DFT results

| Crystal | Space group | System | Functional | V/N [Å³ per atom] | expt. |
|---|---|---|---|---|---|
| CaInB$_3$O$_7$ | Cmm2, no. 35 | - | r²SCAN | 9.0 | - |
| Cs$_2$KPuO$_5$ | Immm, no. 71 | - | r²SCAN | 20.8 | - |
| Ba$_3$Zn$_2$Ga$_3$ | C2/m, no. 12 | - | r²SCAN | 29.9 | - |
| BaPdO3 | P63mc | - | SevenNet-0+D3(BJ) (machine-learned potential) | 15.1 | - |
| AuI | C2/m, no. 12 | - | rev-vdW-DF2 | 35.8 | AuI (P42/ncm): volume = 32.48 Å³/atom (diffraction) |
| Na$_2$Si$_2$Se$_5$ | Cmcm, no. 63 | - | r²SCAN+rVV10 | 26.3 | - |
| Li$_3$NbO$_8$ | I$\bar{4}$2m, no. 121 | - | MACE-MPA-0 (machine-learned potential) | 11.5 | - |
| Zn$_3$V$_2$O$_8$ | R$\bar{3}$m, no. 166 | - | r²SCAN | 11.0 | - |
| Ga$_4$NP$_2$As | P3m1, no. 156 | P3m1 ordered phase, 30% dissimilar pairs | PET-OMAD-S (machine-learned potential) | 18.4 | - |
| Ce$_2$TeSe$_3$ | Pma2, no. 28 | - | r²SCAN+rVV10 | 26.5 | - |
| Rb$_6$Be$_8$O$_{11}$ | P$\bar{1}$, no. 2 | - | r²SCAN | 14.8 | - |
| Ti$_2$SnN | P6$_3$/mmc, no. 194 | - | r²SCAN | 14.5 | - |
| WTi | Fd$\bar{3}$m, no. 227 | - | r²SCAN+SOC | 16.0 | - |
| Mg$_4$Se$_3$O | P$\bar{4}$3m, no. 215 | - | r²SCAN | 21.7 | - |
| BS | R3m, no. 160 | - | HSE06+D3 | 13.2 | - |
| TiPd4Al3 | R-3m | - | r²SCAN | 14.6 | - |
| CuGeON | Pmc2$_1$, no. 26 | - | r²SCAN+rVV10 | 12.9 | - |
| Mg3TaAu4 | P4/mmm | - | OFR2 | 17.0 | - |
| In3GaAs2Sb2 | Pmm2 | - | MACE-MPA-0 (machine-learned potential) | 31.3 | - |
| Ta2AuC | P63/mmc | - | r²SCAN | 14.7 | - |
| KAgO2 | C2/c | - | HSEsol+SOC | 19.2 | - |
| NaLaAuSb | F$\bar{4}$3m, no. 216 | - | GGA-PBEsol | 25.7 | - |
| Cu$_2$CdSnS$_2$Se$_2$ | Amm2, no. 38 | - | PET-MAD-S 1.6 (machine-learned potential) | 22.8 | - |
| C$_3$H$_6$N$_{10}$O$_3$ | P1, no. 1 | external pressure of 4 GPa | rVV10 | 8.2 | C3H6N10O3 (P1) at ambient pressure: volume = 9.53 Å³/atom (296 K, diffraction) |